{"compound": "monolayer InSe on TiN(110)", "method": "r²SCAN+rVV10", "remark": "the sheet didn't stay whole", "ideal work of separation (unrelaxed) [J m⁻²]": 2.22, "interlayer spacing at the contact [Å]": 2.42, "work function Φ of the contact [eV]": 3.07, "vacuum level (VL) shift due to the added sheet [eV]": 1.72}
{"compound": "orthorhombic Cu2TlCsSe2", "space_group": "Cmcm", "method": "r²SCAN+rVV10", "energy above the ground-state hull [meV atom⁻¹]": 60, "cohesive energy Ec [eV atom⁻¹]": 3.34, "crystallographic density Dx [g/cc]": 6.03, "formation energy with SOC [eV atom⁻¹]": -0.521}
{"compound": "C13H16N6O", "space_group": "P-1", "method": "r²SCAN+rVV10", "number of electrons in occupied 2p states per C atom": 2.6, "occupied C 2p band center relative to the valence band maximum [eV]": -5.68, "number of electrons in occupied 1s states per H atom": 0.6, "occupied H 1s band center relative to the valence band maximum [eV]": -6.82, "number of electrons in occupied 2p states per O atom": 4.7, "occupied O 2p band center relative to the valence band maximum [eV]": -4.34}
{"compound": "trigonal ordered K0.5Na2.5Bi", "space_group": "P3m1", "method": "r²SCAN+rVV10", "calculated band gap [eV]": 0.2}
{"compound": "SrLu2S4", "space_group": "Pnma", "method": "r2SCAN", "hydrostatic pressure coefficient of the energy gap [meV/GPa]": -49.3, "calculated hydrostatic deformation potential of the gap (dE_g/dlnV) [eV]": 3.42, "calculated aV (lowest direct gap) [eV]": 3.42, "modulus of hydrostatic compression [GPa]": 69.3}
{"compound": "ε-indium(II) selenide", "system": "sheet, layer count 3", "observed": "InSe (P-6m2): optical gap = 1.9 eV (film, 2 layers, 300 K, photoluminescence)", "method": "LDA", "calculated band gap [eV]": 0.7}
{"compound": "Cmcm NiB(010)/P-31m Ta2N(11-2-1)", "method": "r²SCAN+rVV10", "W_sep [J m⁻²]": 3.78, "minimum interfacial distance [Å]": 2.07, "Φ(NiB) − Φ(Ta2N) [eV]": 0.904}
{"compound": "MnInSn2S5", "space_group": "P21", "method": "r²SCAN+rVV10", "C46 [GPa]": 0.0}
{"compound": "tetragonal CuCoSrGe2", "space_group": "I-4m2", "method": "r2SCAN", "plasma energy ħω_p [eV]": 2.72, "Fermi-surface rms average of vF [×10⁵ m/s]": 3.23, "ρλ [×10⁻¹⁶ Ω m²]": 24.1, "smallest intraband plasma frequency [eV]": 2.69, "maximum plasma frequency [eV]": 2.78, "ρλ along the most favorable axis [×10⁻¹⁶ Ω m²]": 23.7}
{"compound": "tetragonal AuMo2V3", "space_group": "P4/mmm", "method": "r2SCAN", "C11 [GPa]": 351, "C12 [GPa]": 129, "C13 [GPa]": 131, "C33 [GPa]": 293, "C44 [GPa]": 68.7, "C66 [GPa]": 78.2}
{"compound": "tetragonal Ir8Mg", "space_group": "I4/mmm", "method": "r2SCAN", "absorptive part of the interband relative permittivity at 3 eV": 21, "absorptive part of the interband relative permittivity at 5 eV": 6.7}
{"compound": "Ba2In3Ga", "space_group": "Cm", "method": "r2SCAN", "reflectance at a wavelength of 450 nm [%]": 63, "reflectance at a wavelength of 550 nm [%]": 60, "reflectance at a wavelength of 633 nm [%]": 59, "reflectance at a wavelength of 650 nm [%]": 58}